First-principles data

In experiments on C6H8N2O2 (P21/c) at ambient pressure, the volume is 8.64 Å³/atom (173 K, diffraction). MACE-MPA-0+D3(BJ) (machine-learned potential) predicts that C6H8N2O2 (P21/c) (at 8 GPa) has a V/N of 7.3 Å^3/atom.
DFT (LDA) predicts that Sc₂GeSb₂Te₇ (P-3m1) (+1% equibiaxial strain in (0001)) has a V/N of 28.9 Å^3/atom.